DFT results

trigonal SrMg2N2 (P-3m1, trigonal), -1.5% axial strain in the [1-100] direction by AM05 => computed energy gap 1.81 eV
InPS4 (C2/m) by hybrid DFT (HSE06) => computed energy gap 2.32 eV [lab value: InPS4 (I-4): band gap = 3.44 eV]
trigonal Ge4Sn2S3Te3 (P3m1, trigonal) by hybrid DFT (HSE06) => computed energy gap 0.22 eV
CeNpAsO (P21) by hybrid DFT (HSE06) => computed energy gap 0.00 eV